For dysprosium, the electron affinity is 0.015 eV.

Ytterbium has no positive electron affinity: its atomic anion is unbound.

The electron affinity of lutetium is 0.24 eV.

What is the electron affinity of hafnium? It is 0.18 eV.

Tables give the electron affinity of tantalum as 0.33 eV.

What is the electron affinity of tungsten? It is 0.82 eV.

What is the electron affinity of rhenium? It is 0.060 eV.

The measured electron affinity of osmium is 1.08 eV.

Iridium has an electron affinity of 1.56 eV.

The element platinum has an electron affinity of 2.13 eV.